DFT results

Ba2NiCuN (P4/mmm) by r2SCAN → quadrupole coupling size (Ni) 11.0 MHz, highest NQR line (Ni) 5.48 MHz, field gradient Vzz (Cu) -1.99 ×10²¹ V/m², field gradient's asymmetry (Cu) 0.00, quadrupole coupling size (Cu) 10.6 MHz, highest NQR line (Cu) 5.28 MHz
AlCl₃ (C2/m, #12) by r2SCAN → shear modulus 10 GPa, Young's modulus 25 GPa
CoCrLa₂O₆ (R-3, #148) by r2SCAN+U → hole mass (in the ab plane) 4.9 m_e, hole mass (along c) 3.0 m_e
FePtInO6 (P42nm) by r2SCAN+U → mean electron mass 2.60 electron masses
C₂NOTi₄ (R-3m, #166) by r2SCAN → width of hyperbolic range 0.00 eV, mean interband ε2 from 800 to 2500 nm 13
C₁₆H₁₄O₇ (P-1, #2) by r2SCAN+rVV10 shifted to the HSE06 gap → calculated onset above band gap 0.03 eV, onset of direct absorption at 10 per μm 2.61 eV, direct absorption at 589 nm 0.00 per μm, efficiency of an ideal solar cell 0.5 μm thick by direct absorption 6.9 %
AgLu₂Pd (P4/mmm, #123), +1.5% axial strain along [110] at fixed cross-section by PBEsol → calculated band gap 0.00 eV
K₄O₄Th (C2/m, #12) by r2SCAN → distance to the next valence band 0.27 eV
CaIn₅Pt₂ (Immm, #71) by r2SCAN → interband ε2 (0.5 eV) 35, interband ε2 (0.75 eV) 37, interband ε2 (1 eV) 40, interband ε2 (1.25 eV) 35, interband ε2 (1.5 eV) 30, interband ε2 (2 eV) 22
Mg5Rh4Ga2 (P-1) by r2SCAN → volume 16.1 Å³ per atom
SrIrO3 (Cmmm) by r2SCAN → density 8.87 g/cm³, cohesive energy 5.25 eV/atom, states at Fermi level 0.35 per eV per atom
CaIr(BO3)2 (R-3) by r2SCAN → bulk modulus 141 GPa
AlAuPd₄ (C2/m, #12) by r2SCAN → interband ε2 (0.5 eV) 67, interband ε2 (0.75 eV) 40, interband ε2 (1 eV) 30, interband ε2 (1.25 eV) 26, interband ε2 (1.5 eV) 22, interband ε2 (2 eV) 15
Ni₂Sc₂Si₃ (Cmcm, #63), neutral Ni vacancy defect (Vac_Ni), Ni-rich by r2SCAN → defect formation energy 2.05 eV
AgCs₂ (P2₁/m, #11) by r2SCAN → density 3.13 g/cm³, energy above competing phases 35 meV/atom, cohesive energy 1.38 eV/atom, states at Fermi level 0.59 per eV per atom
WSnO4 (Pnna) by r2SCAN (remark: without LO-TO splitting) → top optical phonon 975 cm⁻¹ [experimental value: highest zone-centre phonon = 778 cm⁻¹ (powder, micro-Raman spectroscopy)]
P₃Ti₄ (I-43d, #220) by r2SCAN (remark: metallic, and in good metals electrons carry most of the heat) → electronic thermal conductivity by Wiedemann Franz at 300 K 11 W/(m K), bulk over shear modulus 1.92, longitudinal sound speed 7.60 km/s, transverse sound speed 4.22 km/s, mean sound speed 4.70 km/s, Debye temperature 573 K, minimum lattice thermal conductivity 1.5 W/(m K)
B₃Ca₄LiN₆ (Im-3m, #229) by HSE06 → calculated band gap 3.35 eV
LaNi₅O₂₀Sr₉ (I4, #79) by r2SCAN+U → net moment 0.03 μB per atom
MoSb₂ (C2/m, #12) by r2SCAN → net moment 0.00 μB per atom
C₂ReSm₂ (Pnma, #62) by r2SCAN → unscreened plasma energy of free electrons 2.42 eV, least unscreened plasma energy over polarisations 2.05 eV, lowest plasmon 15.86 eV, sunlight absorbed by an opaque piece 53 %, daylight through a 10 nm film 31 %, width of hyperbolic range 0.00 eV
AsN₃Zn₂ (Imm2, #44) by r2SCAN → density 5.98 g/cm³, energy above competing phases 44 meV/atom, cohesive energy 3.42 eV/atom
ordered Mg₁.₅Zn₃.₅Ga (R-3m, #166) by r2SCAN → states at the Fermi level per eV per atom of its element (Zn 3d) 0.010, states at the Fermi level per eV per atom of its element (Ga 4s) 0.12, states at the Fermi level per eV per atom of its element (Ga 4p) 0.29
Cl₇Nb₃ (Cmce, #64) by r2SCAN → gap slope with pressure -18.4 meV/GPa, calculated gap slope with log volume 0.34 eV, calculated least direct gap slope with log volume 0.38 eV, hydrostatic bulk modulus 18.3 GPa
AlPdTb (P-62m, #189) by r2SCAN → electron phonon coupling lambda 0.47, three lowest branches share of lambda 24 %, superconducting temperature without 4f moments 0.64 K, superconducting temperature anisotropic without 4f moments 0.72 K, superconducting temperature by McMillan's formula without 4f moments 0.74 K, superconducting temperature by Allen and Dynes formula without 4f moments 0.76 K
FNSr₂ (Fd-3m, #227), conduction-band electrons by r2SCAN with spin–orbit coupling → highest power factor over relaxation time (300 K) 2.5 ×10¹⁰ W/(m K² s), highest power factor over relaxation time (600 K) 11 ×10¹⁰ W/(m K² s), highest power factor over relaxation time (900 K) 27 ×10¹⁰ W/(m K² s)
As₄GeTe₇ (P-3m1, #164) by r2SCAN+rVV10 → net moment 0.00 μB per atom
AlPaPt₂ (P6₃/mmc, #194) by r2SCAN → mean Bader basin volume (Pa) 19.4 Å³, mean Bader basin volume (Pt) 24.4 Å³, mean Bader basin volume (Al) 7.4 Å³
BBaO₄Sb (Pnma, #62), small hole polaron by r2SCAN → trapping energy 1.02 eV, level above valence band 2.50 eV, distortion energy 1.48 eV, hopping barrier 0.31 eV
F₆LiTiTl (P312, #149) by r2SCAN → bulk over shear modulus 2.49, longitudinal sound speed 3.32 km/s, transverse sound speed 1.70 km/s, mean sound speed 1.90 km/s, Debye temperature 226 K, minimum lattice thermal conductivity 0.59 W/(m K)
AgLi₅O₄ (C2/m, #12) by PBEsol → mean electron mass 0.96 electron masses
BaO₃Sb (Fm-3m, #225), gap: G0W0 by derived from HSE06, and from the Bethe-Salpeter equation (on r2SCAN's bands, from G0W0's gap), with any spin-orbit correction → photon energy of the first bright exciton, with its try's spin-orbit shift 2.79 eV